Researchers measured MgGaAu (P-62m, 9 atoms per cell, 296 K, diffraction) and found that its unit-cell volume is 158.6 Å³.

When BaPd2As2 (CeMg2Si2-type, primitive tetragonal, P4/mmm, Z = 1, powder XRD) is measured, the unit-cell volume is 108.6 Å³.